First-principles data

Sc6C2O2N (P-3m1) by r2SCAN meta-GGA → atomic volume 13 Å3/atom
HfCoNiSi3 (R3m), (0001) in-plane biaxial strain of +0.5% by TM → atomic volume 14 Å3/atom
Ti2Ga3N (P-3m1) by r2SCAN+rVV10 → atomic volume 14 Å3/atom
Pb2AlTaO6 (Fm-3m) by GAM → atomic volume 13 Å3/atom
Sr4Sb2O (I4mm), +2% uniaxial strain along [001] by r2SCAN meta-GGA → atomic volume 31 Å3/atom
CoAuCu3In (P3m1) by HSE06 hybrid DFT → atomic volume 15 Å3/atom
FeSiB (Cmcm), without spin polarization by r2SCAN meta-GGA → atomic volume 9 Å3/atom
ordered PbMgS0.5Se1.5 (P4mm), (110) in-plane biaxial strain of -1.5% by PET-OMat-S (machine-learned potential) → atomic volume 25 Å3/atom
AgNCS (P21/m) by rVV10 → atomic volume 19 Å3/atom [observed: AgNCS (C2/c): volume 17.71 Å³/atom (diffraction)]
Y3Co2Ge3 (Cmcm) by r2SCAN meta-GGA → atomic volume 19 Å3/atom
Sr2Re6S11 (R-3c) by r2SCAN meta-GGA → atomic volume 20 Å3/atom
Y2PtAg (Amm2) by PET-OMAD-S (machine-learned potential) → atomic volume 22 Å3/atom
ScGaTe2Se (Pnma) by r2SCAN meta-GGA → atomic volume 29 Å3/atom
ordered In0.25Al0.75P (Amm2), (100) in-plane biaxial strain of +2% by GFN1-xTB (tight binding) → atomic volume 23 Å3/atom
Zr3SnGe3 (Immm), without spin polarization by r2SCAN meta-GGA → atomic volume 21 Å3/atom
Al3NbO7 (Pnma) by r2SCAN+D3(BJ)-ATM → atomic volume 13 Å3/atom
BiB4N4 (R-3m) by vdW-DF3-opt2 → atomic volume 14 Å3/atom
ZrNiAl3 (P21/m) by r2SCAN meta-GGA → atomic volume 16 Å3/atom
SmCu2In (Fm-3m) by r2SCAN meta-GGA → atomic volume 19 Å3/atom [observed: volume 19.07 Å³/atom (diffraction)]
CsRbCdFeH6 (P3m1) by HSE06 hybrid DFT → atomic volume 17 Å3/atom
Y2CuGe6 (Amm2) by r2SCAN meta-GGA → atomic volume 19 Å3/atom
BaAl2O3(TeO3) (P-1) by r2SCAN meta-GGA → atomic volume 14 Å3/atom
Ba2LaAuO6 (Fm-3m) by PET-MAD-S 1.6+D3(BJ) (machine-learned potential) → atomic volume 16 Å3/atom
MgCr4S8 (F-43m) by r2SCAN meta-GGA → atomic volume 19 Å3/atom
In4NPSb2 (R3m), +3% biaxial strain in the (0001) plane by r2SCAN meta-GGA → atomic volume 29 Å3/atom
Mg3Y (Pm-3m) by DFT-LDA → atomic volume 24 Å3/atom
BaPdGa6 (P4/mmm) by r2SCAN meta-GGA → atomic volume 20 Å3/atom
ordered LiZnGaAs0.5P1.5 (P-4m2) by HSE06 hybrid DFT → atomic volume 18 Å3/atom
NdAlBi2 (Pm) by r2SCAN+rVV10 → atomic volume 30 Å3/atom
Ag2HgAuCl6 (P1) by r2SCAN+rVV10 → atomic volume 25 Å3/atom
ordered Sr0.5Ca0.5MnO3 (P2_1/m) by r2SCAN meta-GGA → atomic volume 11 Å3/atom
Rb2LiCaBr5 (Cmc2_1) by r2SCAN+rVV10 → atomic volume 32 Å3/atom